Simulation summary

crystal, space group, system, method, remark, result, lab value
monoclinic Sn5S2Se8, C2/m, -, DFT-HSE06, -, calculated smallest direct gap 1.499 eV, -
orthorhombic Er2SiO4S, Cmce, -, r²SCAN shifted to the HSE06 gap, 4f levels left out, onset of direct absorption at 1 per μm 4.25 eV; calculated onset above band gap 0.41 eV; onset of direct absorption at 10 per μm 4.84 eV; direct absorption at 589 nm 0.00 per μm; efficiency of an ideal solar cell 0.5 μm thick by direct absorption 0.0 %, -
cubic Mg6AlO8, Fm-3m, -, DFT-HSE06, -, calculated gap of one spin 7.21 eV, -
Pb(NH3)2Br2, C2/m, -, r²SCAN+rVV10, -, distance to the next valence band 0.94 eV, -
orthorhombic K5SbO4F2, Amm2, -, DFT-r2SCAN, -, electron mass (along b) 0.58 m_e; electron mass (along c) 0.62 m_e; electron mass (along a) 0.70 m_e, -
hexagonal La3ZnAlS7, P6_3, at a temperature of 600 K, DFT-r2SCAN, -, cubic forces at classical thermal displacements percent of harmonic 25; four phonon percent of heat carrying phonons scattering 14; tunnelling percent of conductivity 27, -
monoclinic LiCmP4O12, C2/c, -, DFT-r2SCAN, -, net moment 7 μB per formula unit; magnetisation 0.36 T, -
orthorhombic Ti5Rh6Al, Immm, -, DFT-r2SCAN, -, field gradient Vzz (Al) -0.51 ×10²¹ V/m²; field gradient's asymmetry (Al) 0.36; quadrupole coupling size (Al) 1.81 MHz; highest NQR line (Al) 0.529 MHz, -
orthorhombic ScIn5, Cmmm, -, DFT-r2SCAN, -, interband ε2 (3 eV) 12; interband ε2 (5 eV) 3.0, -
orthorhombic HfPtO4, Cmmm, Cmmm starting structure, SevenNet-0+D3(BJ) (machine-learned potential), -, shear modulus (Hill average) 67.21 GPa; Young's modulus (Hill average) 182.5 GPa; energy relative to the I41md structure 9.71 meV/atom; Poisson's ratio (Hill average) 0.358; longitudinal speed of sound in a polycrystal 5.474 km/s; transverse speed of sound in a polycrystal 2.575 km/s, -
hexagonal Rb3AgF8, P6_3mc, -, DFT-r2SCAN, -, volume 17.9 Å³ per atom, -
monoclinic Cd2Se3S, Pm, -, DFT-HSE06, -, calculated band gap 0.98 eV, -
Y4ZnN2S, P-6m2, -, DFT-r2SCAN, -, volume 18.8 Å³ per atom, -
hexagonal YRhIn, P-62m, "(0001)-oriented surface, Y3Rh-terminated, with Rh2In3 beneath", DFT-r2SCAN, -, work function 3.22 eV, -
tetragonal SiO2, I4_1/amd, -, BKS (force field), -, volume 8.2 Å³ per atom, SiO2 (P3121): volume = 12.62 Å³/atom (diffraction)
MnAu5, P-62m, -, DFT-r2SCAN, "metallic, and in good metals electrons carry most of the heat", bulk over shear modulus 5.20; longitudinal sound speed 3.26 km/s; transverse sound speed 1.28 km/s; mean sound speed 1.45 km/s; Debye temperature 167 K; minimum lattice thermal conductivity 0.48 W/(m K), -